GaAgSr3 in #63 | r2SCAN+rVV10 | silver 4d occupation number per atom 9.9 | occupied Ag 4d band center relative to the Fermi level -4.72 eV | gallium 4s occupation number per atom 1.7 | occupied Ga 4s band center relative to the Fermi level -5.64 eV | gallium 4p occupation number per atom 3.3 | occupied Ga 4p band center relative to the Fermi level -0.90 eV
ZnAg8Mg2 in #44 | r²SCAN | unscreened plasma energy of the conduction electrons 7.29 eV | unscreened plasma energy (minimum over polarisation directions) 7.08 eV | lowest-energy plasmon 7.19 eV | plasmonic figure of merit −ε′/ε″ at 633 nm 3.6 | solar absorptance αs (opaque) 14 % | fraction of daylight transmitted by a 10-nm-thick film 44 %
GaNi6Ta in #123 | HSE | D(E) averaged from about 0.2 eV below to about 0.2 eV above EF 0.130 states/eV per atom
a-Hf-Si-O-N (cation ratio Hf:Si = 77:23, N/(N+O) = 0.29) | r²SCAN (remark: a learned potential made the glass) | static dielectric constant 18.208
Ba4Pd2O in I4/mmm | r²SCAN | absorption cross section per unit volume of a small sphere in water from 400 to 700 nm 23 μm²/μm³ | absorption cross section per unit volume of a small sphere in water from 700 to 1350 nm 14 μm²/μm³
ZrHfO4 in #7, Mg–Al defect pair (Mg_Hf–Al_Hf), compositionally ordered alloy | r²SCAN (remark: the host may rearrange around Al_Hf–Mg_Hf(0); the host may rearrange around Mg_Hf(0)) | binding energy (positive means attraction) for (Al_Hf-Mg_Hf)^{0} from Al_Hf^{0} + Mg_Hf^{0} 1.44 eV
SnRb2Te3O12 in #166 | r²SCAN | V/N 15 Å3/atom
AlPt6Cr in #123 | GGA-PBEsol | ΔEf -0.5 eV/atom
In2LiF6 in #150 | GGA-PBEsol | V/N 14 Å3/atom
Y2Ni3 in Fdd2 | r²SCAN | absorption cross section per unit volume of a small sphere in water from 400 to 700 nm 16 μm²/μm³ | absorption cross section per unit volume of a small sphere in water from 700 to 1350 nm 4.8 μm²/μm³
(0001)-oriented Sn3In surface in #194, 8.2 Å thick film | HSE | calculated band gap 0.0 eV
Co4HfB in #191 | r²SCAN | calculated band gap 0.0 eV
Ti5Rh6Ge in P2/m | r²SCAN | titanium 3d occupation number per atom 2.8 | occupied Ti 3d band center relative to the Fermi level -2.42 eV | rhodium 4d occupation number per atom 8.3 | occupied Rh 4d band center relative to the Fermi level -3.31 eV | germanium 4s occupation number per atom 1.4 | occupied Ge 4s band center relative to the Fermi level -9.96 eV
chalcopyrite ZnSiAs2 in #122 | r2SCAN+rVV10 | calculated band gap 1.4 eV; vs experiment: band gap = 1.7 eV
MnY4OS6 in #186 | r²SCAN | theoretical density 4.39 g cm⁻³
TlHg2F in #59 | HSE | calculated direct gap Eg^dir 1.06 eV | calculated band gap with SOC 0.12 eV | calculated minimum direct band gap with spin-orbit coupling 0.96 eV
K2RbCsI4 in #10 | LDA | lowest Γ-point phonon frequency excluding acoustic modes (imaginary reported as negative) 23.80 cm^-1
CoSrTeO6 in #5 | r2SCAN+SOC | Co orbital magnetic moment (spin quantization axis along [1 0 −0.70]) 0.007 Bohr magnetons | Co orbital moment for magnetization along the b axis 0.038 Bohr magnetons
Hf3ZnN2 in #194 | r²SCAN | Zn 3d projected DOS at the Fermi level (states/eV per Zn atom) 0.032 | Hf 5d projected DOS at the Fermi level (states/eV per Hf atom) 0.87 | N 2p projected DOS at the Fermi level (states/eV per N atom) 0.15
Cu2LaSrSb2 in #164 | r2SCAN+rVV10 | mean atoms-in-molecules (AIM) charge on Sr 1.41 e | mean atoms-in-molecules (AIM) charge on La 1.49 e | mean atoms-in-molecules (AIM) charge on Cu -0.37 e | mean atoms-in-molecules (AIM) charge on Sb -1.07 e
monoclinic ZrO2 in #14, Ge–Ca defect pair (Ge_Zr–Ca_Zr) | HSE (remark: the host may rearrange around Ca_Zr–Ge_Zr(0); the host may rearrange around Ca_Zr(0)) | binding energy (positive means attraction) for Fermi level at the host's own trapped hole's level 0.52 eV | binding energy (positive means attraction) for neutral pair from neutral constituents 0.93 eV
BiSnW8 in #107 | r2SCAN+rVV10 | net spin moment 0.0 μB/atom
WSi2(110)/BaO2(001) | r2SCAN+rVV10 | shortest interfacial contact distance 1.77 Å | potential step due to the interface dipole 0.710 eV
CrFr2As2 in #72 | r2SCAN+rVV10 | ωp 1.65 eV | Fermi-surface rms average of vF 2.42 ×10⁵ m/s | ρ0λ product 48.4 ×10⁻¹⁶ Ω m² | lowest plasma frequency ωp 0.58 eV | largest principal plasma frequency 2.64 eV | resistivity × MFP along the best axis 21.2 ×10⁻¹⁶ Ω m²
AlZnRh2 in #123 | r²SCAN | width of the energy range where the principal components of Re ε differ in sign 0.00 eV | mean interband ε″ (800–2500 nm) 16
V2ScO6 in #4 | r2SCAN+U | V/N 11 Å3/atom
TaAlO4 in #88 | HSE | calculated band gap 5.3 eV
α-GeS | r2SCAN+rVV10 | dω_max/dP -1.2 cm-1/GPa | Grüneisen parameter of the highest-frequency mode -0.10 | lowest Grüneisen parameter among modes from 50 cm-1 upward -0.9 | K 26 GPa; vs experiment: bulk modulus = 40.7 GPa (alpha-SnS type)
Al4Ba9 in #87 | r²SCAN | magnetization 0.007 T | P(EF) -18 %
Pmc21 ScAlN2(010) [wurtzite (10-10)] on Pnnm In4Se3(010), fit 2 | r2SCAN+rVV10 with HSE06 band edges | ΔEv (film relative to the substrate) -1.34 eV | ΔEc (film relative to the substrate) 2.25 eV
GaS in R-3m, Ni substituting for S, 1 in 14 | rVV10 | calculated width of the largest electronic gap close to EF 0.819 eV | calculated energy separation between the highest filled and lowest empty states 0.819 eV; vs experiment: GaS (3-layer polytype, R-3m): band gap = 2.55 eV (film, room-temperature photoluminescence)
MgO, Mg vacancy, at the chemical potential limit most favorable to the defect | r2SCAN with HSE06 band edges (remark: further charges may be stable) | formation energy with the Fermi level at midgap 0.56 eV